First-principles data

cubic SnIn<sub>4</sub>Se<sub>4</sub> [Pa-3, cubic]
functional: DFT-HSE06
calculated band gap: 1.62 eV
experimental value: band gap = 1.6 eV (powder, diffuse reflectance UV-visible spectroscopy)

ferruccite (NaBF<sub>4</sub>) [Cmcm, orthorhombic]
functional: DD-RSH-CAM
calculated band gap: 16.07 eV

Y6CSe5 [C2/m]
functional: DFT-HSE06
calculated band gap: 0.00 eV

trigonal N<sub>6</sub>H<sub>24</sub>Sb<sub>4</sub>S<sub>3</sub>O<sub>12</sub>F<sub>12</sub> [P3, trigonal]
functional: PBE+D3
calculated band gap: 4.14 eV

KNa5(C2O4)3 [P-1]
functional: DFT-HSE06
calculated band gap: 5.09 eV

tetragonal AlZnSb<sub>2</sub> [I-42d, tetragonal]
functional: DFT-HSE06
calculated band gap: 0.00 eV

rhombohedral ordered Hg<sub>0.5</sub>Zn<sub>0.5</sub>S [R3m, rhombohedral]
functional: DD-RSH-CAM with spin-orbit coupling
calculated band gap: 1.72 eV

monoclinic Pb<sub>3</sub>Cs<sub>2</sub>Br<sub>8</sub> [C2/m, monoclinic]
functional: DFT-HSE06
calculated band gap: 3.91 eV

trigonal Pb<sub>2</sub>Os<sub>5</sub>Na<sub>3</sub> [P-3, trigonal]
functional: DFT-r2SCAN
calculated band gap: 0.00 eV

YHfNi2Al4 [Amm2], (010) surface, 10.1 Å film
functional: HISS
calculated band gap: 0.00 eV

tetragonal FeAsO<sub>4</sub> [I-4, tetragonal]
functional: DFT-HSE06
calculated band gap: 4.50 eV

tetragonal Cu<sub>2</sub>O<sub>3</sub> [I-4m2, tetragonal]
functional: DFT-HSE06
calculated band gap: 0.23 eV

tetragonal FeRb<sub>3</sub>Cl<sub>5</sub> [I422, tetragonal]
functional: DFT-HSE06
calculated band gap: 3.68 eV

RbSi [P-43n]
functional: DFT-HSE06
calculated band gap: 1.92 eV

tetragonal Ag<sub>2</sub>NaK<sub>2</sub>Cl<sub>7</sub> [I4/mmm, tetragonal]
functional: DFT-HSE06
calculated band gap: 0.00 eV

rhombohedral AlAgS<sub>2</sub> [R3m, rhombohedral]
functional: r2SCAN+rVV10
calculated band gap: 2.18 eV
experimental value: AlAgS2 (chalcopyrite, I-42d): band gap = 3.13 eV

cubic HfRu<sub>2</sub>Si [Fm-3m, cubic]
functional: DFT-HSE06
calculated band gap: 0.84 eV

chalcopyrite InLiTe<sub>2</sub>
functional: r2SCAN, corrected for spin-orbit coupling
calculated band gap: 1.66 eV
experimental value: band gap = 1.5 eV (tetragonal, direct)

cubic InRh<sub>7</sub> [Fm-3m, cubic]
functional: DFT-HSE06
calculated band gap: 0.00 eV

orthorhombic Ag<sub>2</sub>Mg<sub>9</sub>Y<sub>3</sub> [Immm, orthorhombic]
functional: DFT-r2SCAN
calculated band gap: 0.00 eV

tetragonal BiCs<sub>2</sub>OF<sub>5</sub> [I4mm, tetragonal]
functional: optB88-vdW
calculated band gap: 1.83 eV

scheelite-type WPbO<sub>4</sub>, at the r2SCAN geometry
functional: CAM-B3LYP
calculated band gap: 7.35 eV
experimental value: optical gap = 3.8 eV (Urbach fit of room-temperature absorption edge)

antifluorite Na<sub>2</sub>Se [Fm-3m, cubic], based on the r²SCAN-rVV10 crystal structure
functional: PBE0
calculated band gap: 3.69 eV

tetragonal Al<sub>3</sub>Ga<sub>2</sub>InP<sub>6</sub> [P-4m2, tetragonal], under 0.5 GPa pressure
functional: DFT-r2SCAN
calculated band gap: 1.87 eV